Simulation summary

r²SCAN+rVV10 gives Al2O3-SiO2-Y2O3 glass (molar ratio 30.8:46.2:23.1) (remark: a learned potential made the glass) a harmonic heat capacity at 500 K of 0.765 J/g·K and a harmonic heat capacity at 600 K of 0.804 J/g·K. r²SCAN gives CoV3S8 (space group P63mc) a ρ × λ (worst axis) of 107 ×10⁻¹⁶ Ω m² and a transport spin polarisation of 86 %. r²SCAN+rVV10 gives K2ZnTiSe4 (space group I-4) an in-plane (ab) hole effective mass of 1.8 m_e and a hole effective mass along the c axis of 2.5 m_e. PBEsol+DMFT predicts that orthorhombic BrCl3PdTl2 (space group Amm2) has a largest persistent d-electron local moment in the paramagnet of 0.000 μB and a largest equal-time local magnetic moment of any d shell of 0.807 μB. r²SCAN shifted to the HSE06 gap predicts that orthorhombic F8Mg2SrZn (space group Cmmm) has a threshold energy for direct absorption of 1 per micrometer of 8.57 eV, a computed optical absorption onset relative to Eg of 0.59 eV, a threshold energy for direct absorption of 10 per micrometer of 9.32 eV, a coefficient of direct absorption for 589 nm light of 0.00 per μm and an ideal solar cell efficiency for a 0.5 μm thick absorber with direct absorption only of 0.0 %. r²SCAN gives rhombohedral CP3Sc8Se4 (space group R-3m) a modulus of rigidity of 69.8 GPa, a tensile modulus of 170 GPa, a Poisson's ratio ν of 0.22, a crystal density of 4.31 g cm⁻³, a bulk modulus of 99.6 GPa and an AU of 0.18. r²SCAN gives tetragonal Al4Ca2GaZn3 (space group P-4m2) a reflectance at 450 nm of 59 %, a reflectance at 550 nm of 58 %, a reflectance at 633 nm of 56 % and a reflectance at 650 nm of 56 %. r²SCAN+rVV10 predicts that orthorhombic AlCa4N (space group Cmcm) (remark: elastically unstable) has a crystal density of 2.15 g cm⁻³. r²SCAN predicts that LaCuP2 (space group Fmm2) has an EFG tensor eigenvalue Vzz for La of 1.81 ×10²¹ V/m², an asymmetry parameter of the electric field gradient at La of 0.48, a magnitude of the La quadrupole coupling constant of 9.01 MHz, a La NQR frequency ν_NQR (highest line) of 1.88 MHz, an EFG tensor eigenvalue Vzz for Cu of 0.68 ×10²¹ V/m² and an asymmetry parameter of the electric field gradient at Cu of 0.21. r²SCAN predicts that tetragonal Al2SiZr (space group I4/mmm) has an EFG tensor eigenvalue Vzz for Zr of -3.77 ×10²¹ V/m², an asymmetry parameter of the electric field gradient at Zr of 0.00, a magnitude of the Zr quadrupole coupling constant of 16.1 MHz, a Zr NQR frequency ν_NQR (highest line) of 4.82 MHz, an EFG tensor eigenvalue Vzz for Al of 0.27 ×10²¹ V/m² and an asymmetry parameter of the electric field gradient at Al of 0.00. MACE-MPA-0 (machine-learned potential) predicts that monoclinic AlNaSe2 (space group C2) (uniaxially strained by +2.4% along [010]) has an E_strained − E_unstrained of 1.360 meV per atom and a stress along the uniaxial loading direction (positive for tension) of 0.491 GPa. r²SCAN+rVV10 shifted to the HSE06 gap predicts that Hf(HPO3)2 (space group P-3) has a n∞ of 1.68, an optical dielectric constant of 2.83, an index of refraction at 589 nm of 1.70, a Δn(λ → ∞) of 0.057, a 589 nm birefringence of 0.059 and an Abbe no. of 58. HSE predicts that rhombohedral Na3O3PS (space group R3c) has a computed Eg of 5.46 eV. r²SCAN gives tetragonal AlMn (space group P4/nmm) a ρ × λ (worst axis) of 26.9 ×10⁻¹⁶ Ω m². r²SCAN predicts that monoclinic AcFO2Pb (space group P2_1/m) has an Ac 5f orbital occupancy per atom of 0.4, a centroid of the occupied Ac 5f PDOS (E_VBM = 0) of -2.72 eV, an O 2p orbital occupancy per atom of 4.8, a centroid of the occupied O 2p PDOS (E_VBM = 0) of -1.93 eV, a F 2p orbital occupancy per atom of 5.5 and a centroid of the occupied F 2p PDOS (E_VBM = 0) of -4.47 eV. r²SCAN gives monoclinic Au2Cu6Mn (space group C2/m) an EFG tensor eigenvalue Vzz for Mn of 1.90 ×10²¹ V/m², an asymmetry parameter of the electric field gradient at Mn of 0.01, a magnitude of the Mn quadrupole coupling constant of 15.2 MHz and a Mn NQR frequency ν_NQR (highest line) of 4.56 MHz. r²SCAN predicts that YPuAs2 (space group R-3m) has an absolute local spin moment on Pu including SOC of 4.58 μB. SOGGA11 gives Mn2Li3Au3 (space group Pmmm) (remark: not the ground state; doubtful: it relaxed to a cell whose proportions differ from the given one's by over 8%) a formation enthalpy of -0.33 eV per atom. r²SCAN gives orthorhombic BiGaO9Se3 (space group P2_12_12_1) a formation energy relative to the convex hull of 0.0 meV per atom, an E_coh per atom of 3.89 eV per atom, a crystal density of 5.27 g cm⁻³ and a formation energy E_f calculated with spin–orbit coupling (SOC) of -1.122 eV per atom. r²SCAN gives hexagonal Al3Sc5Sr (space group P6_3/mcm) a volume magnetization μ0M of 0.082 T and a spin polarization at EF of 51 %. HSE predicts that tetragonal ordered InSb0.5As0.5 (space group P-4m2) has a computed min. direct gap of 0.14 eV and a bandgap calculated with spin–orbit coupling (SOC) of 0.00 eV. As measured, InSb0.5As0.5 (alloy, zinc blende, F-43m) has a band gap of 0.11 eV (film, 5 K, magneto-infrared transmission). Boltzmann equation in r²SCAN+rVV10, with Hg's mass set to 65.4 gives HgZn2Te3 (space group Imm2) (temperature: 300, mass of: Hg, mass: 65.4) a directionally averaged κL at 300 K from the r2SCAN phonon BTE with one element's mass altered of 3.89 W m-1 K-1, a lattice thermal conductivity along the most conductive direction at 300 K (BTE, r2SCAN, atomic mass of one element changed) of 4.12 W m-1 K-1, a κ_lat along the lowest-conductivity axis (T = 300 K, BTE, r²SCAN, mass of one atomic species changed) of 3.76 W m-1 K-1, a κL,max/κL,min at 300 K (r²SCAN, BTE, mass of one element modified) of 1.10, a direction-averaged κL at 300 K without isotope scattering (r2SCAN phonon BTE, modified atomic mass for one element) of 3.94 W m-1 K-1 and a mean fractional linewidth ⟨Γ/ω⟩ at T = 300 K from the phonon BTE (r2SCAN, one element assigned a different mass) of 2.05 %. r²SCAN gives tetragonal PdSe (space group P4_2/m) a root-mean-square displacement of Pd along one axis at 298 K of 0.090 Å and a root-mean-square displacement of Se along one axis at 298 K of 0.084 Å. r²SCAN shifted to the HSE06 gap predicts that orthorhombic BaEr2O5Zn (space group Pnma) (remark: 4f levels left out) has a threshold energy for direct absorption of 1 per micrometer of 5.38 eV, a computed optical absorption onset relative to Eg of 0.68 eV, a threshold energy for direct absorption of 10 per micrometer of 6.03 eV, a coefficient of direct absorption for 589 nm light of 0.00 per μm and an ideal solar cell efficiency for a 0.5 μm thick absorber with direct absorption only of 0.0 %. HSE gives the (110) face of tetragonal Al2BeN4Si (space group I-42m) (terminated by BeSiN2 over Al2N2, from the bulk band edges) a surface IP of 7.82 eV. r²SCAN predicts that orthorhombic CaMg5Sr6 (space group Cmmm) has a hyperbolic bandwidth of 0.00 eV and a mean imaginary part of the interband dielectric function from 800 to 2500 nm of 25. HSE predicts that the (101) face of tetragonal Ni4Sb4Ti3 (space group I-42m) (terminated by a half layer of Sb over Ni, from the bulk band edges) has a surface IP of 4.76 eV. PBEsol, from the optical spectrum predicts that K2HfTe2Cl (space group P-3m1) (wavelength: 555, thickness: 200) has an ωp,intra of 2.69 eV. r²SCAN+SOC gives tetragonal FeGaMo2N (space group P4/mmm) an orbital moment per Mo atom (M ∥ c) of 0.003 μB and an orbital moment per Fe atom (M ∥ c) of 0.055 μB. r²SCAN+rVV10 gives C5H7N3O3 (space group P21/c) a formation energy relative to the convex hull of 359 meV per atom, an E_coh per atom of 4.57 eV per atom and a crystal density of 1.61 g cm⁻³. r²SCAN+SOC gives negative charge carriers (e⁻) in orthorhombic Ag3PS4 (space group Pmn2_1) a thermoelectric power at 900 K and a carrier density of 1e+18 cm⁻³ of -467 uV/K, a thermoelectric power at 900 K and a carrier density of 1e+19 cm⁻³ of -273 uV/K and a thermoelectric power at 900 K and a carrier density of 1e+20 cm⁻³ of -116 uV/K. r²SCAN predicts that tetragonal BiNbSc (space group I4/mmm) has a density of states N(E) averaged over approximately EF ± 0.2 eV of 0.657 states/eV per atom.